{"compound": "titanium vanadium sulfide (Ti₄VS₅)", "space_group": "No. 187", "method": "r2SCAN", "E_f [eV/atom]": -1.52}
{"compound": "potassium copper vanadium nitride (KCuVN₂)", "space_group": "No. 115", "system": "-1% (001) biaxial strain", "method": "r2SCAN", "theoretical bandgap energy [eV]": 0.00}
{"compound": "yttrium carbide (Y₂C)", "space_group": "No. 166", "system": "+3% (0001) biaxial strain", "method": "PBEsol", "ρab (phonon-limited, 300 K) [uOhm cm]": 54.53, "phonon-limited electrical resistivity ρc at 300 K [uOhm cm]": 164.5, "total EPC strength λ": 0.297, "electron MFP at 300 K [nm]": 3.089, "expt.": "unstrained Y2C (R-3m): resistivity 217 μΩ cm (polycrystal, 300 K)"}
{"compound": "ordered Mg₀.₅Zn₀.₅O", "space_group": "No. 123", "method": "PW91", "electron effective mass m* [m0]": 0.23}
{"compound": "Mn3O5", "space_group": "P-1", "method": "r2SCAN", "theoretical minimum direct energy gap [eV]": 0.92}
{"compound": "strontium zinc oxide (SrZnO₂)", "space_group": "No. 62", "method": "r2SCAN", "theoretical Kane parameter Ep for the transition across the lowest direct bandgap [eV]": 1.69}
{"compound": "copper beryllium aluminum selenide (CuBeAlSe₃)", "space_group": "No. 21", "system": "non-spin-polarized", "method": "HSE06", "theoretical minimum direct energy gap [eV]": 2.58, "density [g/cm3]": 4.61}
{"compound": "YPt5", "space_group": "F-43m", "method": "r2SCAN", "magnetic moment per atom [Bohr magnetons per atom]": 0.00}